YbRuO3 (Pnma); r²SCAN; average volume per atom: 11.3 Å³ per atom
Y4CAs (C2/c); r2SCAN+rVV10; average volume per atom: 25.6 Å³ per atom
RbCrUO6(NO3) (P21/c); r²SCAN; average volume per atom: 17.1 Å³ per atom
CuGe₂Sb₂As (#8); PBEsol; average volume per atom: 25.3 Å³ per atom
Sc₃.₇₅Mn₁.₂₅Ge₃ (#193), randomly substituted solid solution; r²SCAN; average volume per atom: 19.1 Å³ per atom
lanthanum hexaboride (#221); revPBE; average volume per atom: 10.4 Å³ per atom [observed: volume = 10.26 Å³/atom (diffraction)]
Cu₂Ta₄O₁₁ (#15); r2SCAN+U; average volume per atom: 12.3 Å³ per atom
In5GaAlP7 (R3m), +1.2% biaxial strain in the (0001) plane; PET-OMat-S (machine-learned potential); average volume per atom: 25.2 Å³ per atom
fluorite-type titanium hydride, [110] axis strained uniaxially by +2%; r²SCAN; average volume per atom: 7.1 Å³ per atom [observed: unstrained TiH2 (Fm-3m): volume = 7.42 Å³/atom (diffraction)]
Ca₂PtSn₂ (#12); r²SCAN; average volume per atom: 25.6 Å³ per atom
LiLa₃CdO₆ (#167); r2SCAN0; average volume per atom: 13.4 Å³ per atom
MoNbAs3 (C2/m), -0.8% biaxial strain in the (100) plane; PET-OMAD-S (machine-learned potential); average volume per atom: 17.6 Å³ per atom